Calculated properties

* TiNbP2 [P-3m1], on the lattice of TiWP2: HISS calculated band gap 0.00 eV
* AgBr3 [R-3m, no. 166]: hybrid DFT (HSE06) calculated minimum direct band gap 1.09 eV, calculated band gap with SOC 0.96 eV, calculated lowest direct bandgap including spin-orbit interaction 0.96 eV
* Rh2IrS6 [C2/m, no. 12]: DFT (r2SCAN) heat of formation -0.51 eV/atom
* Cu2MgO3 [Pmmn]: r2SCAN+rVV10 D_calc 5.63 g/cm³, formation energy ΔE_cp relative to the most competing phases 32 meV per atom, cohesive energy 4.62 eV/atom
* AuCu3Sn2Bi2(11-20) slab [P3m1, no. 156], thickness t = 6.4 Å: DFT-PBEsol calculated band gap 0.00 eV
* Cr2IrB2 [Immm]: DFT (r2SCAN) dip position in the reflection spectrum 670 nm, reflectivity at the dip wavelength 52 %
* YAu2Ga [P6_3/mmc, no. 194]: DFT (r2SCAN) EFG tensor eigenvalue V_zz for Y -2.80 ×10²¹ V/m², η of the EFG at Y 0.00, EFG tensor eigenvalue V_zz for Ga 8.28 ×10²¹ V/m², η of the EFG at Ga 0.00, absolute value of the nuclear quadrupole coupling constant of gallium 34.2 MHz, maximum gallium nuclear quadrupole resonance (NQR) frequency 17.1 MHz
* Zr3Ti2Si3 [P6_3/mcm, no. 193]: DFT (r2SCAN) cell volume per atom 17.5 Å³ per atom
* C2H8Cl5Hg2N [P2_1/c, no. 14]: r2SCAN+rVV10 shifted to the HSE06 gap static index of refraction (electronic only) 1.81, electronic contribution to the dielectric constant 3.26, refractive index at 589 nm 1.84, long-wavelength refractive-index anisotropy 0.116, birefringence at 589 nm 0.122, Abbe no. 28
* Hf3Ti2Sb3 [P6_3/mcm, no. 193]: DFT (r2SCAN) EFG tensor eigenvalue V_zz for Hf -2.37 ×10²¹ V/m², η of the EFG at Hf 0.15, absolute value of the nuclear quadrupole coupling constant of hafnium 193 MHz, maximum hafnium nuclear quadrupole resonance (NQR) frequency 41.3 MHz, EFG tensor eigenvalue V_zz for Ti -3.15 ×10²¹ V/m², η of the EFG at Ti 0.00
* Nd2Ru2Al [Immm], at 5 GPa: DFT (r2SCAN) electronic density of states near the Fermi level (within about 0.2 eV) 0.645 states/eV per atom, spin polarisation in the vicinity of the Fermi level 19.55 %, highest spin moment of any atom 2.799 Bohr magnetons
* LiV2MoRh4Sb4 [P-42m, no. 111]: DFT (r2SCAN) D_calc 8.20 g/cm³, formation energy ΔE_cp relative to the most competing phases 41 meV per atom, cohesive energy 4.49 eV/atom, electronic DOS g(E_F) 0.27 per eV per atom
* RbBe2VF8 [R-3, no. 148]: r2SCAN+U mean local plus induced spin moment per V atom 2 Bohr magnetons
* Zr3Mn2Ga [P4/mmm]: DFT (r2SCAN) L* 81, CIELAB a* (+ red, − green) -2, CIE b* 9, colour coordinate C* (CIELAB) 9
* CeH2Cl [P-3m1]: r2SCAN+rVV10 distance to the convex hull 0.0 meV per atom, cohesive energy 3.96 eV/atom, D_calc 4.45 g/cm³
* SrBiO(AsO4) [P-1], at 600 K: DFT (r2SCAN) lattice heat conductivity 1.6 W/(m·K), isotopically pure lattice thermal conductivity 1.6 W/(m·K), lattice thermal conductivity including grain-boundary scattering (100 nm grains) 1.4 W/(m·K), lattice thermal diffusivity (D_lat) 0.67 mm²/s, C_V per unit volume 2.43 MJ/(m³ K), mode-heat-capacity-weighted average anharmonic linewidth as a percentage of frequency 6.2
* C10H8CuN2O6V2 [P-1, no. 2]: hybrid DFT (HSE06) calculated band gap 3.39 eV
* tetragonal perovskite potassium manganese fluoride [I4/mcm, no. 140], under uniaxial strain of -3% in the [001] direction: PBEsol+U (remark: not the ground state) highest spin moment of any atom 4.660 Bohr magnetons [experiment: KMnF3 (Pnma): ordered moment = 4.8 μB (for Mn, give or take 0.2, at 10 K, by neutron diffraction, on a powder)]
* Y3Zn3Si2 [Cmcm, no. 63]: DFT (r2SCAN) average Bader charge of Y 1.65 e, average Bader charge of Zn -0.77 e, average Bader charge of Si -1.33 e
* Mn3Ge2(10-11) slab [R-3m, no. 166], thickness t = 12.6 Å: PET-OMat-S (machine-learned potential) surface formation energy 1.47 J/m²
* BiGaO3 [Pcca, no. 54]: DFT (r2SCAN) heat of formation -1.69 eV/atom
* Fr3PbHg2F9 [P-3m1, no. 164]: DFT (r2SCAN) average Bader volume of Fr 37.7 Å^3, average Bader volume of Pb 20.3 Å^3, average Bader volume of Hg 17.9 Å^3, average Bader volume of F 15.6 Å^3
* Fe3AlNi2 [P3m1, no. 156]: DFT (r2SCAN) net spin moment 1.57 μB per atom
* SrAl2SiO3N2 [P2_12_12_1, no. 19], electron transport: r2SCAN with spin–orbit coupling absolute Seebeck coefficient S(T = 300 K) at doping level N = 1e+18 cm⁻³ -374 uV/K, absolute Seebeck coefficient S(T = 300 K) at doping level N = 1e+19 cm⁻³ -187 uV/K, absolute Seebeck coefficient S(T = 300 K) at doping level N = 1e+20 cm⁻³ -55 uV/K
* CdSiSb2 [I-42d], (211) surface: r2SCAN+rVV10 surface formation energy 0.70 J/m²
* ScAu2Zn2Ga2 [R-3m, no. 166]: DFT (r2SCAN) ε_2 at 0.5 eV excluding the intraband (Drude) term 65, ε_2 at 0.75 eV excluding the intraband (Drude) term 46, ε_2 at 1 eV excluding the intraband (Drude) term 25, ε_2 at 1.25 eV excluding the intraband (Drude) term 19, ε_2 at 1.5 eV excluding the intraband (Drude) term 22, ε_2 at 2 eV excluding the intraband (Drude) term 16
* Ti6In2O [P-3m1, no. 164], C2/m symmetry prior to optimization: MS0 electronic density of states near the Fermi level (within about 0.2 eV) 0.954 states/eV per atom, energy difference ΔE with respect to the P-3m1 phase 0.00 meV per atom
* HfSiS(001) deposited on hexagonal CdSe(10-10): r2SCAN+rVV10 (remark: this method failed a lab check: work of separation) work of interfacial separation 0.321 J/m²
* cesium tetrafluoroberyllate (Cs2BeF4) [Pnma, no. 62], p-type carriers: r2SCAN with spin–orbit coupling (remark: The holes are so heavy that they may hop rather than move in bands, which the calculation assumes) absolute Seebeck coefficient S(T = 300 K) at doping level N = 1e+18 cm⁻³ 778 uV/K, absolute Seebeck coefficient S(T = 300 K) at doping level N = 1e+19 cm⁻³ 579 uV/K, absolute Seebeck coefficient S(T = 300 K) at doping level N = 1e+20 cm⁻³ 381 uV/K, absolute Seebeck coefficient S(T = 300 K) at doping level N = 1e+21 cm⁻³ 185 uV/K
* NbAu2 [P6/mmm, no. 191]: optB86b-vdW lowest Γ-point phonon frequency excluding acoustic modes (imaginary reported as negative) 54.58 cm-1
* Nb2Se3(10-1) deposited on Gd3Ga5O12(110): r2SCAN+rVV10 shortest distance across the interface 1.84 Å, interface dipole 1.35 eV
* Mg3Ca [Fm-3m, no. 225]: PET-OMAD-S (machine-learned potential) polycrystalline longitudinal elastic wave velocity v_l 5.236 km s⁻¹, S-wave velocity of the polycrystalline material 2.893 km s⁻¹, Debye characteristic temperature from elastic data 326.9 K